Simulation summary

With HSE, we obtain for AgCrSe2 (R3m, rhombohedral) a computed least direct gap of 1.46 eV. As measured, AgCrSe2 (R3m) has a smallest direct gap of 0.84 eV (film, 100 nm, optical absorption edge).
Calculations on Ni6MoO8 (Fm-3m, cubic) with r2SCAN+U yield a computed least direct gap of 1.64 eV.